Computed values

compound, symmetry, case, functional, remark, result, measured
GaTlLi₂S₄, "I4̄, #82", -, DFT-PBEsol, -, lowest optical-branch frequency at the BZ center (negative for an imaginary mode) 75.17 cm^-1; one-third of the trace of the high-frequency dielectric tensor 5.842; long-wavelength refractive index n∞ averaged over polarisation directions 2.417; birefringence Δn (ne − no) 0.100, -
Ho₂Na₂B₂TeO₁₀, "P2₁/c, #14", -, DFT (r2SCAN), -, cell volume per atom 12 Å³ per atom, "volume 12.03 Å³/atom (293 K, diffraction)"
CrOCl, Pmmn, -, r²SCAN+U+rVV10, -, cell volume per atom 16 Å³ per atom, -
Ga₃NiCo, "Imma, #74", -, DFT (r2SCAN), -, E_form -0.3 eV/atom, -
InAgGeTe₄, "I4̄, #82", In_Ge, DD-RSH-CAM, -, trap level Et − Ev (0/-1) 0.03 eV; trap depth Ec − Et (0/-1) 1.37 eV, -
Ca₃SrSb₄N₄, "Cm, #8", -, DFT (r2SCAN), -, cell volume per atom 22 Å³ per atom, -
Sr₂P₆O₁₇, "P2₁, #4", "Gd_Sr, 2a position with (x, y, z) = (0.19, 0, 0.38)", hybrid DFT (HSE06), 4f levels left out, trap level Et − Ev (+1/-1) 5.00 eV; trap depth Ec − Et (+1/-1) 2.48 eV, -
CS2, Pa-3, at 1.5 GPa, MS-PBEl, doubtful: it includes the strain energy of another functional's geometry, H − H(Pnma) 0.900 meV per atom, -
MoPd8, I4/mmm, -, EAM (force field), -, elastic constant C44 60.78 GPa; νH 0.393; polycrystalline longitudinal sound velocity 4.395 km s⁻¹; transverse acoustic velocity vT in polycrystalline form 1.846 km s⁻¹; elastic-constant Debye temperature TD 251.6 K, -
HgCeRbO₃, "Cmmm, #65", -, DFT (r2SCAN), -, theoretical lowest direct bandgap 1.20 eV, -
orthorhombic potassium cadmium trifluoride (0 1 0), -, "KF termination above F, from the bulk band edges", DFT (r2SCAN), -, CBM depth below vacuum 2.2 eV, -
MoTlHBr₆, "C2, #5", -, r²SCAN+U+rVV10, -, mean net atomic charge of Tl from Bader analysis 0.85 e; mean net atomic charge of Mo from Bader analysis 1.55 e; mean net atomic charge of H from Bader analysis 0.29 e; mean net atomic charge of Br from Bader analysis -0.45 e, -
Cu₂Sn₃Al, "Fmm2, #42", "-3.6% strain along [010], no Poisson relaxation", MACE-MPA-0 (machine-learned potential), without LO-TO splitting, highest optical phonon frequency at Γ 164 cm^-1, -
MgCdO2, R3m, "Mg vacancy, in the growth that favours it most", r²SCAN with HSE06 band edges, -, defect formation energy of the +2 charge state for EF at the valence band edge 3.25 eV; defect formation energy of the +1 charge state for EF at the valence band edge 3.50 eV; defect formation energy of the -1 charge state for EF at the valence band edge 4.71 eV; defect formation energy of the -2 charge state for EF at the valence band edge 6.32 eV, -
non-crystalline Ga₄₀O₆₀, -, "V_O, averaged over sites", hybrid DFT (HSE06), this method missed its lab check; a learned potential made the glass, "vertical level position in the gap measured from EV, charge change +1 to +2 1.68 eV; EC − Et, vertical transition +1 → +2 2.07 eV; vertical level position in the gap measured from EV, charge change +1 to 0 3.81 eV; EC − Et, vertical transition +1 → 0 -0.10 eV; vertical level position in the gap measured from EV, charge change 0 to +1 0.77 eV; EC − Et, vertical transition 0 → +1 2.98 eV", -
silver(I) phosphate (Ag₃PO₄), "I4̄2m, #121", electrons, HSE06 + spin-orbit coupling, -, thermopower S with 1e+18 carriers/cm³ at 300 K -383 μV/K; thermopower S with 1e+19 carriers/cm³ at 300 K -194 μV/K; thermopower S with 1e+20 carriers/cm³ at 300 K -59 μV/K, -
α-Al2O3, R-3c, Rh on Al's site, DD-RSH-CAM, further charges may be stable, trap level Et − Ev (+1/0) 2.54 eV; trap depth Ec − Et (+1/0) 7.52 eV; trap level Et − Ev (0/-1) 6.41 eV; trap depth Ec − Et (0/-1) 3.64 eV; trap level Et − Ev (-1/-2) 7.28 eV; trap depth Ec − Et (-1/-2) 2.77 eV, -
La2Ir2In, P4/mbm, -, DFT (r2SCAN), -, reflectivity at 450 nm 55 %; reflectivity at 550 nm 57 %; reflectivity at 633 nm 58 %; reflectivity at 650 nm 60 %, -
V₂Ta₄C, "Fd3̄m, #227", -, DFT (r2SCAN), -, density ρ 13.33 g/cm^3; energy relative to competing phases 58 meV per atom; cohesive energy 7.27 eV/atom; total density of states (TDOS) at EF 0.59 per eV per atom, -
LaPtIn, P-62m, -, DFT (r2SCAN), -, ħω_p 3.2 eV; rms Fermi velocity √⟨v_F²⟩ 0.35 ×10⁶ m/s; D(EF) including both spins 0.79 per eV per atom; electron–phonon mass-enhancement parameter λ 0.59; transport e-ph coupling strength (λtr) 0.61; energy below which phonons contribute 50% of the transport coupling constant λtr 9.6 meV, -
Al₆Au₁₂Mn, "R3̄, #148", -, DFT (r2SCAN), -, saturation magnetisation μ_0M_s 0.16 T; spin polarisation P(EF) 5 %, -
MgCa₃O₄, "Cmmm, #65", Znᵢ, "the study of a defect (r²SCAN, against HSE06's band edges)", -, ΔEf of the defect at midgap under optimal growth conditions for its formation 2.69 eV; interstitial formation energy at mid-gap (elemental reference) 2.69 eV, -
AlIn₇As₈, "F4̄3m, #216", -, DFT (r2SCAN), -, "lowest optical-branch frequency at the BZ center (negative for an imaginary mode) 44.10 cm^-1; mean phonon thermal conductivity κph at a temperature of 300 K 16.54 W/(m·K); mean phonon thermal conductivity κph at 300 K, excluding phonon-isotope scattering 16.57 W/(m·K)", -
TiInSr₂S₅, "Cmc2₁, #36", -, DFT (r2SCAN), -, hole effective mass along [100] 3.2 m0, -
BaLi₂Si, "Pmmn, #59", -, DFT (r2SCAN), -, bulk modulus K 28 GPa, -
film of CaTiO₃(001) on La₂Si₂O₇(011), -, -, r²SCAN+rVV10, -, interface separation energy 0.940 J m⁻²; shortest interatomic distance across the interface 2.30 Å; interface dipole potential step ΔV 0.226 eV, -
W₁₃Ta₃, "Amm2, #38", -, DFT (r2SCAN), -, Re(ε) at 633 nm -0.94; imaginary permittivity ε″ at 633 nm 25, -
Sn₃PtPd₄La₂, "P4̄m2, #115", -, DFT (r2SCAN), -, density of states at the Fermi level 0.56 per eV per atom, -
Cd₂Mg₂TeSe₃, "C2, #5", -, DFT (r2SCAN), -, Kurtz–Perry effective second-harmonic generation coefficient dKP 13.4 pm/V; largest second-harmonic generation d coefficient for all-parallel polarisations 18.5 pm/V; nonlinear optical Miller delta δM 0.156 pm/V, -
Mg3Rh4Ge, P4/mmm, -, DFT (r2SCAN), -, bulk modulus K 152 GPa, -
Zn₃Ag₆La₂, "P6̄2m, #189", -, DFT (r2SCAN), -, La 5d partial density of states at the Fermi level per eV per La atom 1.49; La 4f partial density of states at the Fermi level per eV per La atom 0.11; Ag 4d partial density of states at the Fermi level per eV per Ag atom 0.048; Zn 3d partial density of states at the Fermi level per eV per Zn atom 0.011, -
VFePd2, P4/mmm, -, DFT (r2SCAN), -, closest Fe–Pd contact distance 2.70 Å; closest V–Pd contact distance 2.70 Å, -